[r2SCAN meta-GGA] V5GeSi2 (I4/mcm, tetragonal): smallest silicon–silicon separation d_min = 2.33 Å, shortest V–Si bond length = 2.42 Å, shortest V–Ge bond length = 2.57 Å
[r2SCAN meta-GGA] Ti4SbAsN2 (P-6m2, hexagonal): ħω_p (intraband, unscreened) = 3.96 eV, minimum Drude plasma frequency over polarization directions = 3.70 eV, lowest plasmon excitation energy = 17.14 eV, plasmonic FOM (−Re ε/Im ε) at 633 nm = 0.01, solar absorptivity of the opaque material = 42 %, VLT (10 nm film) = 25 %
[r2SCANh] Ba3V2O8 (R-3m): theoretical smallest valence-to-conduction band separation at the same k-point = 5.31 eV, volumetric mass density = 5.19 g/cm^3, decomposition energy ΔEd (compound minus competing phases) = -143 meV atom⁻¹; vs measured: band gap 3.8 eV (powder, diffuse reflectance), density 5.14 g/cm³
[HSE06 hybrid DFT] AgAlHfSe4 (P4122, tetragonal): net magnetic moment μ = 0.0 Bohr magnetons per atom
[r2SCAN meta-GGA] HfNb6Mo2 (C2/m, monoclinic): elastic tensor component C44 = 21.4 GPa, elastic tensor component C55 = 47.4 GPa, elastic tensor component C66 = 30.8 GPa, elastic tensor component C15 = 19.0 GPa, elastic tensor component C25 = 14.6 GPa, elastic tensor component C35 = -25.6 GPa
[r2SCAN with spin–orbit coupling] Cu2HfS3 (P21/m), holes (remark: The undoped crystal's own electrons and holes change the coefficient by 10 μV/K or more up to 10¹⁸ per cm³ at 600 K and up to 10¹⁹ at 900 K, and the second set's often at heavier doping and lower temperature too. Those values hang on the gap, and on giving electrons and holes the same relaxation time. r2SCAN usually makes a gap too narrow): maximum S²σ/τ at 300 K for abs(S) ≥ 100 μV/K = 4.6 ×10¹⁰ W/(m K² s)
[r2SCAN meta-GGA] Sc6RhIr5 (Cmmm, orthorhombic): average QTAIM atomic volume of Sc = 9.5 Å³, average QTAIM atomic volume of Rh = 21.4 Å³, average QTAIM atomic volume of Ir = 24.0 Å³
[r2SCAN meta-GGA] YTaGe (P4/nmm, tetragonal): incompressibility = 112 GPa
[DFT (PBEsol)] GaBiAl2O6 (R3), 1 + 1 superlattice: V/N = 10 A^3/atom
[r2SCAN+rVV10] Sr3Bi2O (Cmcm, orthorhombic): ħω_p (intraband, unscreened) = 4.34 eV, minimum Drude plasma frequency over polarization directions = 0.11 eV, lowest plasmon excitation energy = 2.54 eV, optical transparency window width ΔE above the plasmon = 0.24 eV, solar absorptivity of the opaque material = 50 %, VLT (10 nm film) = 77 %
[r2SCAN meta-GGA] SrIn3Ga2 (Immm, orthorhombic): volume-normalized absorption cross section of a small nanosphere in water (400–700 nm) = 10 μm²/μm³, volume-normalized absorption cross section of a small nanosphere in water (700–1350 nm) = 4.0 μm²/μm³
[r2SCAN meta-GGA] RbZn(HSeO3)2Br (P2/c, monoclinic), T = 300 K: lattice thermal conductivity (κl) along [100] = 1.4 W/(m·K), lattice thermal conductivity along the c axis = 1.5 W/(m·K)